crystal; space group; theory; remark; spin moment of Co [μB]; experiment
alpha-cobalt iodide; -; revPBE+D3; D3 may have made this false; 1.34; -
CoTiO₃ (cobalt(II) titanate); R3̄, no. 148; LAK; -; 2.58; ordered moment 3.08 μB (for Co, at 1.5 K, by neutron diffraction, on a powder)